Simulation summary

| Compound | Symmetry | System | observed | Functional | Remark | Result |
|---|---|---|---|---|---|---|
| BiAuOTe | P4/nmm | - | - | DFT (r2SCAN) | - | mean Bader atomic volume of bismuth 20.1 Å³; mean Bader atomic volume of gold 21.2 Å³; mean Bader atomic volume of oxygen 12.9 Å³; mean Bader atomic volume of tellurium 30.1 Å³ |
| cubic NaAc4Co3O12 (sodium actinium cobalt oxide) | Im-3 | - | - | r2SCAN+U | - | 2p orbital population per O atom (occupied states) 4.8; EF-referenced center of mass of the occupied O 2p partial DOS -2.39 eV |
| monoclinic B1 Fe1 Si1 | C2/m | - | - | DFT (r2SCAN) | - | formation energy from the elements -0.17 eV per atom |
| monoclinic Ca2MoO5 (calcium molybdenum oxide) | C2 | - | - | DFT (r2SCAN) | - | wavenumber of the most intense infrared band 623 cm^-1; integrated intensity of the strongest infrared absorption band 1828 km/mol; sum of infrared (IR) band intensities 7278 km/mol; ωLO,max 869 cm^-1 |
| orthorhombic Sc3NiSi2 (scandium nickel silicide) | Pnma | - | - | DFT (r2SCAN) | - | 3d orbital population per Sc atom (occupied states) 1.8; EF-referenced center of mass of the occupied Sc 3d partial DOS -1.78 eV; 3d orbital population per Ni atom (occupied states) 8.9; EF-referenced center of mass of the occupied Ni 3d partial DOS -2.33 eV; 3p orbital population per Si atom (occupied states) 3.4; EF-referenced center of mass of the occupied Si 3p partial DOS -2.49 eV |
| KCo4(PO4)3 | Pnnm | - | - | r2SCAN+U | - | volume magnetization μ0M 0.28 T |
| ZrPt4In | Cmcm | - | - | DFT (r2SCAN) | - | reflectance at a wavelength of 450 nm 56 %; reflectance at a wavelength of 550 nm 53 %; reflectance at a wavelength of 633 nm 55 %; reflectance at a wavelength of 650 nm 55 % |
| hexagonal silver aluminum oxide | P6_3/mmc | - | AgAlO2 (Pna21): band gap = 2.8 eV (powder) | WC | - | theoretical band-gap energy 1.48 eV |
| monoclinic molybdenum diphosphide | C2/m | (001)-plane biaxial strain: +1.5% | - | HISS | - | electronic density of states near the Fermi level (within about 0.2 eV) 0.134 states/eV per atom; total energy per atom referenced to zero strain 8.301 meV/atom; average in-plane stress (tensile positive) 6.064 GPa |
| tetragonal Fe-Ir-Ni compound FeIr2Ni | I-4m2 | (100)-oriented surface, thickness t = 3.6 Å | - | DFT-PBEsol | - | mean distance to the closest neighbouring atom 2.458 Å; film thickness t from the outermost nuclear positions 1.988 Å; min. internuclear distance 2.457 Å |
| LaAu2Sn2 | P4/nmm | - | - | vdW-DF2 | doubtful | electronic density of states near the Fermi level (within about 0.4 eV) 0.402 states/eV per atom |
| reidite (zirconium orthosilicate) | - | substitutional P impurity at the Si site, at the allowed chemical potentials that minimize its formation energy | - | r2SCAN with HSE06 band edges | further charges may be stable | defect formation energy at the valence band maximum (q = +1) -3.22 eV; defect formation energy at the valence band maximum (q = 0) 1.67 eV; defect formation energy at the valence band maximum (q = -1) 8.02 eV |
| monoclinic Ba1 N6 Sr2 Ti2 V1 | P2_1/m | double counting: following, bands: r2scan, kelvin: 600 | - | r2SCAN+DMFT at 600 K, paramagnetic | - | DMFT bandgap Eg in the PM phase 0.0 eV; correlation-induced mass enhancement calculated with DMFT 1.29; Sommerfeld parameter γ per f.u. in dynamical mean-field theory (DMFT) 4.5 mJ/(mol K²); largest dynamically screened local magnetic moment along a single axis in the paramagnetic phase (DMFT) 0.22 μ_B; maximum root-mean-square z component of the instantaneous local moment in DMFT 1.61 μ_B |
| tetragonal Ti3S (titanium sulfide) | P4_2/n | - | - | DFT (r2SCAN) | metallic, and in good metals electrons carry most of the heat | K/G 1.90; longitudinal sound velocity 7.20 km s⁻¹; transverse wave speed cT 4.00 km s⁻¹; mean sound velocity vm 4.46 km s⁻¹; characteristic Debye temperature Θ 539 K; minimum lattice contribution to the thermal conductivity 1.4 W m-1 K-1 |
| monoclinic Ag2RuNbO6 (silver ruthenium niobium oxide) | C2 | - | - | DFT (r2SCAN) | - | maximum local magnetic moment 1.37 μ_B; volume magnetization μ0M 0.00 T; ferromagnetic stabilization energy relative to the lowest competing magnetic order -37 meV per magnetic atom |
| AcGeBO5 | P3121 | - | - | DFT (r2SCAN) | - | energy above the ground-state hull 0.0 meV/atom; cohesive energy per atom 6.27 eV per atom; density 6.32 g/cm³; ΔEf with SOC -2.796 eV per atom |
| tetragonal B2 Co1 N2 Rh1 Y2 | P-4m2 | - | - | DFT (r2SCAN) | - | mean Bader atomic volume of yttrium 13.0 Å³; mean Bader atomic volume of cobalt 11.5 Å³; mean Bader atomic volume of rhodium 16.0 Å³; mean Bader atomic volume of boron 6.1 Å³; mean Bader atomic volume of nitrogen 14.7 Å³ |
| orthorhombic Ba1 O1 Pb1 S1 | Pca2_1 | - | - | r2SCAN+rVV10 | - | absolute value of the nuclear quadrupole coupling constant of sulfur 10.1 MHz; highest pure quadrupole resonance frequency of sulfur 5.75 MHz |
| orthorhombic Mg2RuH4 (magnesium ruthenium hydride) | Cmcm | - | - | DFT (r2SCAN) | - | energy above the ground-state hull 0.0 meV/atom; cohesive energy per atom 3.12 eV per atom; density 3.66 g/cm³ |
| hexagonal As1 Mn4 Sb3 | P-6m2 | - | - | DFT (r2SCAN) | - | slope of ln(magnetic moment) vs. ln(volume) 0.76; bulk modulus (K) 51.4 GPa |
| SrNi3Ti4O12 | Im-3 | - | - | hybrid DFT (HSE06) | - | largest magnitude of the magnetisation integrated over one Ni-centred atomic sphere 1.69 μ_B |
| trigonal Pt2 S1 Se5 Ti1 | P3m1 | substitutional I impurity at the S site, 1 out of 4 | - | r2SCAN+D3(BJ) | - | electronic density of states near the Fermi level (within about 0.4 eV) 0.356 states/eV per atom |
| monoclinic Cs1 O19 P5 Ti3 | Cm | - | - | DFT (r2SCAN) | - | theoretical band-gap energy 3.34 eV |
| orthorhombic Mg-Ir-Cu-Zn compound MgIrCuZn | Pmmm | - | - | TPSS | doubtful: it includes the strain energy of another functional's geometry | formation energy from the elements -0.21 eV per atom |